Measured properties

## Y2Mo2O7 (cubic pyrochlore, Fd-3m, 88 atoms per cell, powder, diffraction refinement)
Experimental results
unit cell volume: 1071 Å³

## Ho4GaSbS9 (Aea2, 120 atoms per cell, 293 K, diffraction)
Experimental results
unit cell volume: 2577 Å³

## MoSi2 (tetragonal, I4/mmm, Z = 2)
Experimental results
unit cell volume: 79.87 Å³

## NiSe (P63/mmc, Z = 2, diffraction)
Experimental results
unit cell volume: 62.18 Å³